Calculated properties

[r²SCAN+rVV10] Np2UTl3S6 (space group C2/m, monoclinic): formation energy per atom = -1.4 eV per atom
[r²SCAN+rVV10] CoSn-type PbRh: formation energy per atom = -0.1 eV per atom; vs expt.: formation enthalpy = -33 kJ/mol (high-temperature direct synthesis calorimetry)